{"formula": "Dy3AlN (Pm-3m, Z = 1, X-ray powder diffraction)", "source": "measured", "cell volume [Å³]": 107.2}
{"formula": "Na2MnCl4 (Pbam, 14 atoms per cell, diffraction)", "source": "measured", "cell volume [Å³]": 317.3}
{"formula": "NbBiO4 (Pnna, 24 atoms per cell, diffraction)", "source": "measured", "cell volume [Å³]": 331.9}
{"formula": "C7H4Cl2O (P21, Z = 2, 120 K, diffraction)", "source": "measured", "cell volume [Å³]": 351.5}
{"formula": "VCrMoO7 (P-1, Z = 2, 293 K, diffraction)", "source": "measured", "cell volume [Å³]": 278.6}
{"formula": "CdC12O2N10H12 (P21/c, Z = 2, 296 K, diffraction)", "source": "measured", "cell volume [Å³]": 731}
{"formula": "SmCrO3 (orthorhombic perovskite, Pnma, Z = 4, Pnma setting, powder XRD)", "source": "measured", "cell volume [Å³]": 224.4}
{"formula": "LaErS3 (Pnma, 60 atoms per cell, single crystal, 193 K, single-crystal X-ray diffraction)", "source": "measured", "cell volume [Å³]": 1403}
{"formula": "CuCl (F-43m, 8 atoms per cell, experimental value quoted from Hull and Keen)", "source": "measured", "cell volume [Å³]": 159.6}
{"formula": "Y3Ni2In4 (P-6, 9 atoms per cell, Guinier powder XRD)", "source": "measured", "cell volume [Å³]": 193.3}
{"formula": "KErF4 (P31, Z = 18, 293 K, diffraction)", "source": "measured", "cell volume [Å³]": 1756}
{"formula": "PbSc3C (cubic antiperovskite, Pm-3m, 5 atoms per cell)", "source": "measured", "cell volume [Å³]": 92.84}